B2 cobalt monoaluminide was studied in DFT-r2SCAN, where its mean atomic volume equals 11.3 Å^3/atom. Within DFT-PBEsol, trigonal SrGaSiH in P3m1 (+2.4% biaxial strain in the (0001) plane) is found to have a mean atomic volume of 18.5 Å^3/atom. Experiment gives unstrained SrGaSiH (P3m1) a volume of 19.00 Å³/atom (diffraction). tetragonal Na2NiRhGe2 in P-4m2 was studied in DFT-r2SCAN, where its mean atomic volume equals 18.7 Å^3/atom. shandite-type Ni3Sn2S2 (+1.2% uniaxial strain along [0001]) was studied in DFT (LDA), where its mean atomic volume equals 15.4 Å^3/atom. Measurements on unstrained Ni3Sn2S2 (R-3m) find a volume of 16.19 Å³/atom (diffraction). monoclinic CsRbO in P2/m was studied in DFT-r2SCAN, where its mean atomic volume equals 32.0 Å^3/atom. Within vdW-DF-cx, orthorhombic boron nitride in Fmm2 is found to have a mean atomic volume of 8.7 Å^3/atom. Experiment gives BN (F-43m) a volume of 5.91 Å³/atom (diffraction). tetragonal CuTlSe2 in I-42d was studied in DFT-PBEsol, where its mean atomic volume equals 25.2 Å^3/atom. Measurements on CuTlSe2 (I-42d) find a volume of 24.81 Å³/atom (diffraction). Within r2SCAN+rVV10, monoclinic UO2Cl in C2/m is found to have a mean atomic volume of 19.1 Å^3/atom. Within DFT-r2SCAN, cubic zinc telluride in F-43m is found to have a mean atomic volume of 28.6 Å^3/atom. When it is measured, the volume is 28.22 Å³/atom (diffraction). Within MS2, tetragonal zinc(II) fluoride (at 3 GPa) is found to have a mean atomic volume of 11.4 Å^3/atom. As measured, ZnF2 (P42/mnm) at ambient pressure has a volume of 11.55 Å³/atom (diffraction). NiBr4 in P-3m1 was studied in r2SCAN+rVV10, where its mean atomic volume equals 26.6 Å^3/atom. Within HSEsol, tetragonal LiCuS in P4/nmm is found to have a mean atomic volume of 13.7 Å^3/atom. Within DFT-PBEsol, cubic CuY in Pm-3m is found to have a mean atomic volume of 20.0 Å^3/atom. Within PET-OMat-S (machine-learned potential), orthorhombic hafnium disilicide in Fddd is found to have a mean atomic volume of 16.3 Å^3/atom. Experiment gives HfSi2 (Cmcm) a volume of 16.23 Å³/atom (diffraction). Within DFT-r2SCAN, AsO2 in C2/c is found to have a mean atomic volume of 10.4 Å^3/atom. Experiment gives AsO2 (Pnma) a volume of 13.63 Å³/atom (diffraction). Tl2LaI5 in P21/m was studied in r2SCAN+rVV10, where its mean atomic volume equals 39.6 Å^3/atom. Within r2SCAN+rVV10, trigonal lithium aluminum tetrafluoride in P3_121 is found to have a mean atomic volume of 13.7 Å^3/atom. Within DFT-PBE, fcc copper (at 12 GPa) is found to have a mean atomic volume of 11.1 Å^3/atom. Experimentally, Cu (Fm-3m) at ambient pressure has a volume of 11.81 Å³/atom (diffraction). AgCo2Cl6 in C2/m was studied in r2SCAN+U, where its mean atomic volume equals 23.3 Å^3/atom. trigonal plumbic oxide in P-3m1 was studied in rev-vdW-DF2, where its mean atomic volume equals 14.9 Å^3/atom. When PbO2 (P42/mnm) is measured, the volume is 13.88 Å³/atom (diffraction). Within DFT-r2SCAN, NiScSe in Pnma (no spin) is found to have a mean atomic volume of 15.3 Å^3/atom. Within r2SCAN+rVV10, cubic Ca3CTe in Pm-3m is found to have a mean atomic volume of 24.8 Å^3/atom. Within DFT (LDA), trigonal AuAg2In in P3m1 is found to have a mean atomic volume of 17.6 Å^3/atom. tetragonal KMgBi in P4/nmm was studied in DFT-PBE, where its mean atomic volume equals 34.5 Å^3/atom.